GaAuCaSr (space group Amm2) by r2SCAN meta-GGA -> formation energy -0.6 eV per atom
Y4HfTiIr2Si4 (space group I-42m) by r2SCAN meta-GGA -> formation energy -0.9 eV per atom
CeZnPO (space group R-3m) by BEEF-vdW (remark: doubtful: it includes the strain energy of another functional's geometry) -> formation energy -1.8 eV per atom
Au₇Mn (space group I4/mmm) by r2SCAN meta-GGA -> formation energy -0.1 eV per atom
BiSnPt₂ (space group Pmmn) by r2SCAN meta-GGA -> formation energy -0.4 eV per atom
Mn4Pd3Au8 (space group P4/mmm) by r2SCAN meta-GGA -> formation energy -0.3 eV per atom
HfMgO₃ (space group R3c) by r2SCAN meta-GGA -> formation energy -3.4 eV per atom
Cs2CdO2 (space group I4/mmm) by MACE-MPA-0 (machine-learned potential) -> formation energy -1.2 eV per atom
GaFe₅Zr₂B₂ (space group P4/mbm) by r2SCAN meta-GGA -> formation energy -0.3 eV per atom
CsNa2Bi (space group P-3m1) by r²SCAN+rVV10 -> formation energy -0.5 eV per atom
Ag₃Pd₂ (space group C2/m) by GGA-PBEsol -> formation energy -0.1 eV per atom
Ta3W13 (space group Amm2) by OFR2 (remark: doubtful: it includes the strain energy of another functional's geometry) -> formation energy -0.1 eV per atom
Re₂SeS₃ (space group P1̄) by vdW-DF-cx -> formation energy -0.6 eV per atom
Zr2I3Br (space group Pmn21) by r²SCAN+rVV10 -> formation energy -1.2 eV per atom
CeTl₂Br₆ (space group R3̄) by r²SCAN+rVV10 -> formation energy -1.4 eV per atom
SrCa3MgIn3 (space group R-3m), R-3m order with 50% unlike pairs by SevenNet-0 (machine-learned potential) -> formation energy -0.4 eV per atom
Au₃W (space group Fm3̄m) by r2SCAN meta-GGA -> formation energy 0.6 eV per atom
Al₁₀GaZn₈KS₂₄ (space group P1) by HSE06 hybrid DFT -> formation energy -1.1 eV per atom
C12H8F2N2 (space group P21/c) by r²SCAN+rVV10 -> formation energy -0.1 eV per atom
Hg₂MgSeTe₂ (space group P3m1) by GGA-PBEsol -> formation energy -0.4 eV per atom
TiCaSb₃ (space group Pbcm) by r²SCAN+rVV10 -> formation energy -0.7 eV per atom
Cu3Au-type Cu₃Pd by DFT-LDA -> formation energy -0.1 eV per atom
geversite (PtSb₂) by HSE06, corrected for spin-orbit coupling -> formation energy -0.6 eV per atom; vs lab value: formation enthalpy -161 kJ/mol (at 298 K, by direct synthesis calorimetry)
RbKTeO3 (space group P321) by r2SCAN meta-GGA -> formation energy -1.6 eV per atom
Ru₅ZrSi₄ (space group P4/mmm) by SOGGA -> formation energy -0.7 eV per atom
ZnCdSi₂P₄ (space group I4̄) by r2SCAN meta-GGA -> formation energy -0.3 eV per atom
PtK₂S₂ (space group Immm) by WC -> formation energy -1.0 eV per atom
IrLaSi₂ (space group Cmcm) by GGA-PBEsol -> formation energy -1.0 eV per atom
Zr2CAs (space group P63/mmc) by r2SCAN meta-GGA -> formation energy -1.1 eV per atom
RuPt4NiSi4 (space group Amm2) by HSE06 hybrid DFT -> formation energy -0.7 eV per atom
Al₂NbMo₃N₂ (space group P3m1) by GGA-PBEsol -> formation energy -0.4 eV per atom
SiPS (space group Pnma) by r2SCAN meta-GGA -> formation energy -0.4 eV per atom